Simulation summary

* LuAP in R3c: DFT-r2SCAN formation energy with respect to competing phases 60 meV/atom
* KBi2O3I in P6mm: r2SCAN+rVV10 calculated minimum direct band gap 3.96 eV
* LaCuPb in P63/mmc, (0001) slab: r2SCAN+rVV10 work function 2.1 eV
* zincblende cadmium telluride: r2SCAN+SOC volume per atom 35 Å³/atom; vs experiment: volume 34.01 Å³/atom (diffraction)
* HZO in Pc, (001) biaxial strain, ε_∥ = -2.4%, ε_⊥ = 0: DFT-r2SCAN calculated minimum direct energy gap 4.762 eV
* TaSi2C3 in I-4m2, keeping the TiSi2C3 lattice: DFT-PBEsol calculated bandgap energy 0.0 eV
* TiTc2Al in Fm-3m: DFT-r2SCAN net spin moment 0.0 μB per atom
* YNiSb in F-43m, (001) biaxial strain, ε_∥ = +3.6%, ε_⊥ = 0: HSEsol calculated minimum direct energy gap 1.228 eV
* Ge2TeS3 in C2: optB88-vdW (remark: doubtful) direction-averaged hole mass m_h (harmonic mean) 1.467 m_e
* niobium phosphide in I41md: DFT-PBE volume per atom 16 Å³/atom
* Hf3VSe8 in C2/m, sheet, 2 layers: r2SCAN+rVV10 (remark: doubtful) energy of cleavage 0.3 J/m2
* Zr2MoWN4 in P-6m2, 1 + 1 superlattice: DFT-r2SCAN enthalpy of formation -1.0 eV/atom
* hcp Mg in P63/mmc: PBE+D3 (remark: without LO-TO splitting) ω_max(Γ) 262 cm-1; vs experiment: highest zone-centre phonon 7.23 THz (hcp, 290 K, Γ3+ mode, from force-constant fit to measured phonon data)
* B2 MgAu in Pm-3m: EAM (force field) (remark: without LO-TO splitting) ω_max(Γ) 255 cm-1
* beta-cristobalite silicon dioxide in I-42d: revPBE+D3(BJ) enthalpy of formation -2.7 eV/atom; vs experiment: SiO2 (phase not stated): formation enthalpy -911 kJ/mol (298 K, crystalline)
* zinc-blende InP in F-43m, -2% uniaxial strain along [111]: LAK E_strained − E_unstrained 4.355 meV/atom, longitudinal stress in uniaxial tension (+) or compression (−) -2.452 GPa
* rubidium auride in P42/nmc: DFT-r2SCAN net spin moment 0.0 μB per atom
* Li7P2Cl in R3m: DFT-r2SCAN net spin moment 0.0 μB per atom
* V3Sb in Pm-3n, on the lattice of Nb3Sb: DFT-PBE lowest q = 0 optical phonon frequency ν_opt (minus sign if imaginary) -70.71 cm-1
* KPt2B2 in I4/mmm: DFT-PBE ρ 7.66 g cm⁻³, formation energy with respect to competing phases 147 meV/atom, atomization energy per atom 4.95 eV/atom, density of states at the Fermi energy 0.39 per eV per atom
* Sc3AlGaN5 in Imm2, ε_biax = +2.25% in the (010) plane: DFT-PBE (remark: doubtful) static relative permittivity 70
* Gd2Pt2In in P4/mbm: DFT-r2SCAN G 38 GPa, elastic modulus 101 GPa
* Li4CeTl3 in Im-3m: DFT-PBE maximum magnetic moment on an individual atom 1.07 μ_B, magnetic polarization J 0.00 T, absolute value of the spin polarization at E_F 0.0 %, energy of the lowest non-ferromagnetic order relative to the ferromagnetic state -6 meV per magnetic atom
* K2NaInSb2 in Ibam: DFT-PBE enthalpy of formation -0.5 eV/atom